Calculated properties

Q: What does Boltzmann equation in the hybrid HSE06 give for monoclinic WAlO4 [C2/m] (temperature: 300)?
A: The average lattice thermal conductivity at 300 K from the Boltzmann transport equation (HSE06) is 32.36 W m⁻¹ K⁻¹, the HSE06-BTE phonon thermal conductivity at 300 K, minimised over all directions is 18.37 W m⁻¹ K⁻¹, the HSE06 Boltzmann-transport lattice thermal conductivity anisotropy (highest/lowest direction) at 300 K is 2.45, the phonon ⟨Γ/ω⟩ at 300 K (HSE06, BTE) is 0.89 % and the κC/(κP + κC) at 300 K (phonon BTE, HSE06) is 1.52 %.

Q: What does Boltzmann equation in the hybrid HSE06 give for wurtzite GaP [P63mc] (temperature: 300)?
A: The average lattice thermal conductivity at 300 K from the Boltzmann transport equation (HSE06) is 113.93 W m⁻¹ K⁻¹, the HSE06-BTE phonon thermal conductivity at 300 K, minimised over all directions is 109.28 W m⁻¹ K⁻¹, the HSE06 Boltzmann-transport lattice thermal conductivity anisotropy (highest/lowest direction) at 300 K is 1.06, the phonon ⟨Γ/ω⟩ at 300 K (HSE06, BTE) is 0.50 % and the κC/(κP + κC) at 300 K (phonon BTE, HSE06) is 0.00 %.
Measurements on GaP (F-43m) find a thermal conductivity of 110 W/(m K) (300 K).

Q: What does Boltzmann equation in the hybrid HSE06 give for rhombohedral V3Hf2CsO12 [R-3c] (temperature: 300)?
A: The average lattice thermal conductivity at 300 K from the Boltzmann transport equation (HSE06) is 1.35 W m⁻¹ K⁻¹, the HSE06-BTE phonon thermal conductivity at 300 K, minimised over all directions is 1.32 W m⁻¹ K⁻¹, the HSE06 Boltzmann-transport lattice thermal conductivity anisotropy (highest/lowest direction) at 300 K is 1.08, the phonon ⟨Γ/ω⟩ at 300 K (HSE06, BTE) is 4.74 % and the κC/(κP + κC) at 300 K (phonon BTE, HSE06) is 36.33 %.